Calculated properties

| Formula | Space group | System | experiment | Theory | Remark | Result |
|---|---|---|---|---|---|---|
| Au2GaTi | P4/mmm | - | - | PBEsol+DMFT | - | γel 12.976 mJ/(mol K²) |
| A15 Mo3Al | Pm-3n | - | - | r²SCAN | - | Cp at 300 K 91.6 J/(mol K); specific heat (300 K) 0.291 kJ/(kg K); electronic heat capacity 1.2 J/(mol K) |
| SrCaRh2Si2 | P4mm | - | - | r²SCAN | - | energy above the ground-state hull 19 meV/atom; E_coh 4.87 eV per atom; N(EF) 0.45 per eV per atom; unrenormalised electronic heat capacity coefficient 6.36 mJ/(mol K²); ρ_calc 4.84 g/cc |
| AuV | R-3m | - | - | PBEsol+DMFT | - | γel 11.306 mJ/(mol K²) |
| In3Ni12V | P4/mmm | - | - | r²SCAN | - | energy above the ground-state hull 39 meV/atom; E_coh 4.33 eV per atom; N(EF) 0.59 per eV per atom; unrenormalised electronic heat capacity coefficient 22.2 mJ/(mol K²); ρ_calc 9.39 g/cc |
| AgPtY2 | Fm-3m | - | - | r²SCAN | - | energy above the ground-state hull 36 meV/atom; E_coh 5.01 eV per atom; N(EF) 0.61 per eV per atom; unrenormalised electronic heat capacity coefficient 5.76 mJ/(mol K²); ρ_calc 8.99 g/cc; formation energy with SOC -0.805 eV per atom |
| Np2S6Tl3Zr | C2/m | - | - | r²SCAN+rVV10 | - | energy above the ground-state hull 78 meV/atom; E_coh 4.86 eV per atom; N(EF) 0.28 per eV per atom; unrenormalised electronic heat capacity coefficient 8.0 mJ/(mol K²); ρ_calc 7.44 g/cc; formation energy with SOC -1.345 eV per atom |
| NiSe2 | P-3m1 | +2.4% (0001) biaxial strain, out-of-plane dimension fixed | unstrained NiSe2 (Pa-3): Sommerfeld coefficient = 8.49 mJ/(mol K²) (by heat capacity) | PBEsol+DMFT | - | γel 3.738 mJ/(mol K²) |
| Y2FeRuO7 | Imma | - | - | r²SCAN+U | - | phonon entropy at 50 K 12 J/(mol K); phonon entropy at 100 K 50 J/(mol K); phonon entropy at 200 K 138 J/(mol K); phonon entropy at 298 K 214 J/(mol K); phonon entropy at 600 K 381 J/(mol K); phonon entropy at 1000 K 515 J/(mol K) |
| Ag3PtBr2Cl6 | C2/m | - | - | r²SCAN+rVV10 | - | energy above the ground-state hull 25 meV/atom; E_coh 2.80 eV per atom; N(EF) 0.57 per eV per atom; unrenormalised electronic heat capacity coefficient 16.1 mJ/(mol K²); ρ_calc 5.24 g/cc; formation energy with SOC -0.595 eV per atom |
| S5SiSr2Zn | Pbca | - | - | PET-MAD, harmonic, on a structure that the potential relaxed and DFT didn't | - | edge ratio ν_high/ν_low of the lowest-lying vibrational band gap predicted by an ML potential (1 for a gapless spectrum) 1.03; zero-point vibrational energy (ZPVE) from a machine-learning interatomic potential 40.0 meV/atom; vibrational entropy at 298 K from a machine-learning potential 274.5 J/(mol K) |
| AgBa4 | Fdd2 | - | - | r²SCAN | - | energy above the ground-state hull 4 meV/atom; E_coh 2.31 eV per atom; N(EF) 0.78 per eV per atom; unrenormalised electronic heat capacity coefficient 9.20 mJ/(mol K²); ρ_calc 3.73 g/cc |
| IrNb2Ni | P4/mmm | - | - | r²SCAN | - | energy above the ground-state hull 79 meV/atom; E_coh 6.54 eV per atom; N(EF) 0.76 per eV per atom; unrenormalised electronic heat capacity coefficient 7.20 mJ/(mol K²); ρ_calc 12.11 g/cc; formation energy with SOC -0.385 eV per atom |
| OsPdSc2 | P4/mmm | - | - | PBEsol+DMFT | - | γel 2.712 mJ/(mol K²) |
| Ir2Si | Pnma | - | - | r²SCAN | - | Cp at 300 K 70.2 J/(mol K); specific heat (300 K) 0.170 kJ/(kg K); electronic heat capacity 0.9 J/(mol K) |
| SnTe8Ti4(001) surface | F-43m | 16.9 Å thick layer | - | PBEsol+DMFT | - | γel 59.41 mJ/(mol K²) |
| CuInSe4Si | I-4 | - | - | r²SCAN+rVV10 | - | phonon entropy at 50 K 37.8 J/(mol K); phonon entropy at 100 K 97.3 J/(mol K); phonon entropy at 200 K 189.0 J/(mol K); phonon entropy at 298 K 251.3 J/(mol K); phonon entropy at 600 K 368.2 J/(mol K); phonon entropy at 1000 K 456.4 J/(mol K) |
| Sc4FeRu3 | I4/mmm | - | - | r²SCAN | - | energy above the ground-state hull 61 meV/atom; E_coh 5.39 eV per atom; N(EF) 0.49 per eV per atom; unrenormalised electronic heat capacity coefficient 9.20 mJ/(mol K²); ρ_calc 6.77 g/cc |
| Au2NNb3 | P4_132 | - | - | r²SCAN | - | energy above the ground-state hull 0.0 meV/atom; E_coh 5.77 eV per atom; N(EF) 0.72 per eV per atom; unrenormalised electronic heat capacity coefficient 10.14 mJ/(mol K²); ρ_calc 12.64 g/cc; formation energy with SOC -0.642 eV per atom |
| glassy 83.3SiO2·12.5GeO2·4.2P2O5 | - | - | - | r²SCAN+rVV10 | a learned potential made the glass; the cells have voids | phonon entropy Sph (T = 300 K) 1.77 k_B per atom; zero-point energy 102 meV/atom |
| ordered Hf0.5Ti0.5S0.5SeTe0.5 | Pm | under +2.25% shear between [001] and [010] | - | PBEsol+DMFT | doubtful: the cells may differ in a second way, such as a distortion that only some of them made, so their differences needn't come from the stated change | γel 0.717 mJ/(mol K²) |
| CuAl5 | C2/m | - | - | PET-OMAD-S (machine-learned potential) | - | lowest zone-centre optic mode frequency (negative when imaginary) 100.6 cm⁻¹; mean linear expansion coefficient α at 300 K 27.07 10⁻⁶/K; macroscopic Grüneisen parameter at 300 K 3.030; constant-pressure heat capacity at 300 K 147.66 J/(mol K); entropy (298.15 K) 181.08 J/(mol K) |
| Co4Si3Zn | R3 | (0001) plane strained biaxially by -1.6% | - | PBEsol+DMFT | - | γel 27.112 mJ/(mol K²) |
| MgMnPt2 | Cmmm | - | - | r²SCAN | - | energy above the ground-state hull 20 meV/atom; E_coh 4.89 eV per atom; N(EF) 0.26 per eV per atom; unrenormalised electronic heat capacity coefficient 2.40 mJ/(mol K²); ρ_calc 12.9 g/cc; formation energy with SOC -0.784 eV per atom |
| Pd6ZnZr | P4/mmm | - | - | r²SCAN | - | energy above the ground-state hull 10 meV/atom; E_coh 4.59 eV per atom; N(EF) 0.52 per eV per atom; unrenormalised electronic heat capacity coefficient 9.84 mJ/(mol K²); ρ_calc 10.77 g/cc |
| Ir3La2RuSi4 | P-4m2 | - | - | r²SCAN | - | energy above the ground-state hull 0.0 meV/atom; E_coh 6.51 eV per atom; N(EF) 0.29 per eV per atom; unrenormalised electronic heat capacity coefficient 6.8 mJ/(mol K²); ρ_calc 10.03 g/cc; formation energy with SOC -1.084 eV per atom |
| TiV4W | F-43m | -2% biaxial strain in the (001) plane | - | PBEsol+DMFT | - | γel 29.424 mJ/(mol K²) |
| CN4Ta3V2 | P3m1 | - | - | PBEsol+DMFT | - | γel 8.57 mJ/(mol K²) |
| VPd5Zn | P4/mmm | - | - | r²SCAN | - | energy above the ground-state hull 87 meV/atom; E_coh 4.08 eV per atom; N(EF) 0.43 per eV per atom; unrenormalised electronic heat capacity coefficient 7.14 mJ/(mol K²); ρ_calc 10.07 g/cc |
| Co2HfSi2 | I4/mmm | - | - | PBEsol+DMFT | - | γel 7.695 mJ/(mol K²) |
| MnRhZr2 | P4/mmm | - | - | r²SCAN | - | energy above the ground-state hull 61 meV/atom; E_coh 5.45 eV per atom; N(EF) 0.75 per eV per atom; unrenormalised electronic heat capacity coefficient 7.12 mJ/(mol K²); ρ_calc 7.88 g/cc |
| SrMgSe2 | R-3m | - | - | r²SCAN+rVV10 | - | constant-volume heat capacity at 50 K 34.0 J/(mol K); constant-volume heat capacity at 100 K 70.8 J/(mol K); constant-volume heat capacity at 200 K 90.8 J/(mol K); constant-volume heat capacity at 298 K 95.6 J/(mol K); constant-volume heat capacity at 600 K 98.8 J/(mol K); constant-volume heat capacity at 1000 K 99.2 J/(mol K) |